First-principles data

crystal  symmetry  case  method  calculated band gap [eV]  experiment
BaInAs  P6₃/mmc, #194  -  DFT-PBEsol  0.00  -
RbBSe2  C2/c  -  DD-r2SCANH with spin-orbit coupling  3.92  -
PbCaZr₂O₆  I-42m, #121  -  HSE06@PBE  4.55  -
InGaN2  R3m  +3% uniaxial strain along [0001]  r2SCAN+SOC  0.37  In0.5Ga0.5N (alloy, wurtzite, P63mc): band gap 1.75 eV (film, 295 K, optical absorption)